DFT results

In the lab, NbN (cubic, Fm-3m) at ambient pressure shows a linear thermal expansion coefficient of 10.1 10⁻⁶/K (293 to 1273 K). In the lab, NbN (fcc, Fm-3m) at ambient pressure shows a linear thermal expansion coefficient of 10.1 10⁻⁶/K. In the lab, NbN (phase not stated) at ambient pressure shows a heat capacity of 38.99 J/(mol K) (298.15 K). According to PET-OMAD-S (machine-learned potential), WC-type niobium mononitride (NbN) (external pressure of 5 GPa) has a lowest optical phonon at the zone centre (negative if imaginary) of 520.0 cm⁻¹, a mean linear thermal expansion coefficient at 300 K of 5.226 10⁻⁶/K, a thermal expansion coefficient across the c axis at 300 K of 6.018 10⁻⁶/K, a thermal expansion coefficient along the c axis at 300 K of 3.642 10⁻⁶/K, a mean Grüneisen parameter at 300 K of 1.693 and a heat capacity at constant pressure at 300 K of 37.34 J/(mol K).

At the PET-OMAD-S (machine-learned potential) level, Cu₃TaS₂Te₂ in Cmm2 shows a lowest optical phonon at the zone centre (negative if imaginary) of 66.31 cm⁻¹, a mean linear thermal expansion coefficient at 300 K of 10.92 10⁻⁶/K, a mean Grüneisen parameter at 300 K of 0.730, a heat capacity at constant pressure at 300 K of 187.68 J/(mol K) and an entropy at 298.15 K of 283.84 J/(mol K).

At the GGA-PBEsol level, Cu₂InBSe₄ in I4̄ shows a lowest optical phonon at the zone centre (negative if imaginary) of 57.81 cm⁻¹, a mean linear thermal expansion coefficient at 300 K of 8.471 10⁻⁶/K, a mean Grüneisen parameter at 300 K of 1.058, a heat capacity at constant pressure at 300 K of 182.64 J/(mol K) and an entropy at 298.15 K of 268.64 J/(mol K).

At the GGA-PBEsol level, Ba₂AuO₂F in R3̄m shows a lowest optical phonon at the zone centre (negative if imaginary) of 45.38 cm⁻¹, a mean electronic relative permittivity of 3.758, a mean linear thermal expansion coefficient at 300 K of 18.83 10⁻⁶/K, a mean Grüneisen parameter at 300 K of 1.420, a heat capacity at constant pressure at 300 K of 137.64 J/(mol K) and an entropy at 298.15 K of 222.66 J/(mol K).

According to r2SCAN meta-GGA, SnSi4 in C2/m has a lowest optical phonon at the zone centre (negative if imaginary) of 69.36 cm⁻¹, a mean linear thermal expansion coefficient at 300 K of 3.152 10⁻⁶/K, a mean Grüneisen parameter at 300 K of 0.507, a heat capacity at constant pressure at 300 K of 104.30 J/(mol K) and an entropy at 298.15 K of 117.70 J/(mol K).

In the lab, Cu2GeSe3 (Imm2) shows a linear thermal expansion coefficient of 8.4 10⁻⁶/K (300 K), a heat capacity of 148 J/(mol K) (300 K) and a standard entropy of 223.4 J/(mol K) (298 K, EMF). At the PET-OMAD-S (machine-learned potential) level, orthorhombic copper germanium selenide (Cu2GeSe3) shows a lowest optical phonon at the zone centre (negative if imaginary) of 51.62 cm⁻¹, a mean linear thermal expansion coefficient at 300 K of 8.289 10⁻⁶/K, a mean Grüneisen parameter at 300 K of 0.906, a heat capacity at constant pressure at 300 K of 143.28 J/(mol K) and an entropy at 298.15 K of 228.18 J/(mol K).

At the GGA-PBEsol level, HfTe in P6̄m2 shows a lowest optical phonon at the zone centre (negative if imaginary) of 180.9 cm⁻¹, a mean linear thermal expansion coefficient at 300 K of 8.218 10⁻⁶/K, a mean Grüneisen parameter at 300 K of 1.532, a heat capacity at constant pressure at 300 K of 48.76 J/(mol K) and an entropy at 298.15 K of 75.44 J/(mol K).

At the GGA-PBEsol level, HfSi₂GeO₈ in Cmmm shows a lowest optical phonon at the zone centre (negative if imaginary) of 82.89 cm⁻¹, a mean electronic relative permittivity of 4.171, a mean linear thermal expansion coefficient at 300 K of 4.201 10⁻⁶/K, a mean Grüneisen parameter at 300 K of 1.067, a heat capacity at constant pressure at 300 K of 203.3 J/(mol K) and an entropy at 298.15 K of 165.2 J/(mol K).

According to GGA-PBEsol, Al3P2As in Imm2 has a lowest optical phonon at the zone centre (negative if imaginary) of 105.7 cm⁻¹, a mean electronic relative permittivity of 8.733, a mean linear thermal expansion coefficient at 300 K of 3.176 10⁻⁶/K, a mean Grüneisen parameter at 300 K of 0.472, a heat capacity at constant pressure at 300 K of 126.96 J/(mol K) and an entropy at 298.15 K of 140.52 J/(mol K).

In the lab, RuTe2 (Pa-3) shows a heat capacity of 72.42 J/(mol K) (powder, 298.15 K, adiabatic calorimetry) and a standard entropy of 94.95 J/(mol K) (powder, 298.15 K, adiabatic calorimetry). At the r2SCAN meta-GGA level, RuTe2 in Pa-3 shows a lowest optical phonon at the zone centre (negative if imaginary) of 104.8 cm⁻¹, a mean linear thermal expansion coefficient at 300 K of 7.587 10⁻⁶/K, a mean Grüneisen parameter at 300 K of 1.556, a heat capacity at constant pressure at 300 K of 71.64 J/(mol K) and an entropy at 298.15 K of 97.74 J/(mol K).

According to PET-OMAD-S (machine-learned potential), MgAu₂Al in P4/mmm has a lowest optical phonon at the zone centre (negative if imaginary) of 43.68 cm⁻¹, a mean linear thermal expansion coefficient at 300 K of 22.80 10⁻⁶/K, a mean Grüneisen parameter at 300 K of 2.996, a heat capacity at constant pressure at 300 K of 100.56 J/(mol K) and an entropy at 298.15 K of 169.80 J/(mol K).

Measurements on SiC (P63mc) find a linear thermal expansion coefficient of 4 10⁻⁶/K (4H), a linear thermal expansion coefficient of 4.2 10⁻⁶/K (4H, in the basal plane), a linear thermal expansion coefficient of 4.68 10⁻⁶/K (4H, along c) and a heat capacity of 27.6 J/(mol K) (4H, 298 K). Measurements on SiC (phase not stated) find a Grüneisen parameter of 0.76 (300 K). According to GGA-PBEsol, 4H-SiC in P63mc has a lowest optical phonon at the zone centre (negative if imaginary) of 188.6 cm⁻¹, a mean linear thermal expansion coefficient at 300 K of 2.270 10⁻⁶/K, a thermal expansion coefficient across the c axis at 300 K of 2.226 10⁻⁶/K, a thermal expansion coefficient along the c axis at 300 K of 2.358 10⁻⁶/K, a mean Grüneisen parameter at 300 K of 0.693 and a heat capacity at constant pressure at 300 K of 27.24 J/(mol K).

According to PET-OMAD-S (machine-learned potential), Ba2CaS3 in P-3m1 has a lowest optical phonon at the zone centre (negative if imaginary) of 67.22 cm⁻¹, a mean linear thermal expansion coefficient at 300 K of 14.03 10⁻⁶/K, a thermal expansion coefficient across the c axis at 300 K of 20.49 10⁻⁶/K, a thermal expansion coefficient along the c axis at 300 K of 1.125 10⁻⁶/K, a mean Grüneisen parameter at 300 K of 1.462 and a heat capacity at constant pressure at 300 K of 145.50 J/(mol K).

At the PET-OMAD-S (machine-learned potential) level, Ta2WMo in F-43m shows a lowest optical phonon at the zone centre (negative if imaginary) of 148.1 cm⁻¹, a mean linear thermal expansion coefficient at 300 K of 6.047 10⁻⁶/K, a mean Grüneisen parameter at 300 K of 1.721, a heat capacity at constant pressure at 300 K of 95.96 J/(mol K) and an entropy at 298.15 K of 137.76 J/(mol K).

At the r2SCAN meta-GGA level, Mg₂CuGaSe₄ in I4̄2m shows a lowest optical phonon at the zone centre (negative if imaginary) of 66.97 cm⁻¹, a mean linear thermal expansion coefficient at 300 K of 7.173 10⁻⁶/K, a mean Grüneisen parameter at 300 K of 0.778, a heat capacity at constant pressure at 300 K of 186.96 J/(mol K) and an entropy at 298.15 K of 276.64 J/(mol K).

Measurements on CaWO4 (I41/a) find a linear thermal expansion coefficient of 14.1 10⁻⁶/K (scheelite, polycrystal, 298 to 1123 K, dilatometry), a Grüneisen parameter of 1.248 (tetragonal, 293 K, Hill average of measured adiabatic single-crystal elastic constants), a heat capacity of 27.9 cal/(mol K) (292 to 322 K, mean over range) and a standard entropy of 126.4 J/(mol K) (298.15 K, evaluated compilation). According to GGA-PBEsol, tetragonal calcium tungsten oxide (CaWO4) has a lowest optical phonon at the zone centre (negative if imaginary) of 73.05 cm⁻¹, a mean linear thermal expansion coefficient at 300 K of 10.65 10⁻⁶/K, a mean Grüneisen parameter at 300 K of 1.061, a heat capacity at constant pressure at 300 K of 114.60 J/(mol K) and an entropy at 298.15 K of 129.90 J/(mol K).

At the r2SCAN meta-GGA level, GaAl₂N₂Sb in P2₁ shows a lowest optical phonon at the zone centre (negative if imaginary) of 108.5 cm⁻¹, a mean linear thermal expansion coefficient at 300 K of 4.516 10⁻⁶/K, a mean Grüneisen parameter at 300 K of 0.801, a heat capacity at constant pressure at 300 K of 117.00 J/(mol K) and an entropy at 298.15 K of 120.66 J/(mol K).

At the GGA-PBEsol level, ordered Sc₀.₅Al₀.₅N in R3̄m shows a lowest optical phonon at the zone centre (negative if imaginary) of 167.2 cm⁻¹, a mean linear thermal expansion coefficient at 300 K of 7.849 10⁻⁶/K, a thermal expansion coefficient across the c axis at 300 K of 7.923 10⁻⁶/K, a thermal expansion coefficient along the c axis at 300 K of 7.700 10⁻⁶/K, a mean Grüneisen parameter at 300 K of 1.796 and a heat capacity at constant pressure at 300 K of 36.16 J/(mol K).

At the PET-OMAD-S (machine-learned potential) level, AuGaS2 in Cc shows a lowest optical phonon at the zone centre (negative if imaginary) of 57.59 cm⁻¹, a mean linear thermal expansion coefficient at 300 K of 13.45 10⁻⁶/K, a mean Grüneisen parameter at 300 K of 0.661, a heat capacity at constant pressure at 300 K of 91.32 J/(mol K) and an entropy at 298.15 K of 138.52 J/(mol K).

At the r2SCAN meta-GGA level, PdB in P3̄m1 shows a lowest optical phonon at the zone centre (negative if imaginary) of 106.0 cm⁻¹, a mean linear thermal expansion coefficient at 300 K of 8.004 10⁻⁶/K, a thermal expansion coefficient across the c axis at 300 K of 8.976 10⁻⁶/K, a thermal expansion coefficient along the c axis at 300 K of 6.058 10⁻⁶/K, a mean Grüneisen parameter at 300 K of 1.546 and a heat capacity at constant pressure at 300 K of 38.90 J/(mol K).

According to PET-OMAD-S (machine-learned potential), Sc₂InN₃ in P2/m has a lowest optical phonon at the zone centre (negative if imaginary) of 121.3 cm⁻¹, a mean linear thermal expansion coefficient at 300 K of 9.473 10⁻⁶/K, a mean Grüneisen parameter at 300 K of 1.925, a heat capacity at constant pressure at 300 K of 121.26 J/(mol K) and an entropy at 298.15 K of 114.42 J/(mol K).

According to PET-OMAD-S (machine-learned potential), Ta₂WRu in F4̄3m has a lowest optical phonon at the zone centre (negative if imaginary) of 146.4 cm⁻¹, a mean linear thermal expansion coefficient at 300 K of 6.492 10⁻⁶/K, a mean Grüneisen parameter at 300 K of 1.937, a heat capacity at constant pressure at 300 K of 96.44 J/(mol K) and an entropy at 298.15 K of 138.76 J/(mol K).

According to GGA-PBEsol, ordered Sn₀.₅Ge₀.₅O₂ in Cmmm has a lowest optical phonon at the zone centre (negative if imaginary) of 116.5 cm⁻¹, a mean linear thermal expansion coefficient at 300 K of 4.511 10⁻⁶/K, a mean Grüneisen parameter at 300 K of 0.994, a heat capacity at constant pressure at 300 K of 55.08 J/(mol K) and an entropy at 298.15 K of 50.76 J/(mol K).

According to r2SCAN meta-GGA, ordered Ga₀.₂₅Al₀.₇₅P₀.₂₅As₀.₇₅ in Pm has a lowest optical phonon at the zone centre (negative if imaginary) of 81.06 cm⁻¹, a mean linear thermal expansion coefficient at 300 K of 4.716 10⁻⁶/K, a mean Grüneisen parameter at 300 K of 0.684, a heat capacity at constant pressure at 300 K of 43.92 J/(mol K) and an entropy at 298.15 K of 52.04 J/(mol K).